Computed values

## YGa2 [P6/mmm]
GGA-PBEsol results
volume per atom: 20.2 Å³/atom
measured: volume = 21.10 Å³/atom (diffraction)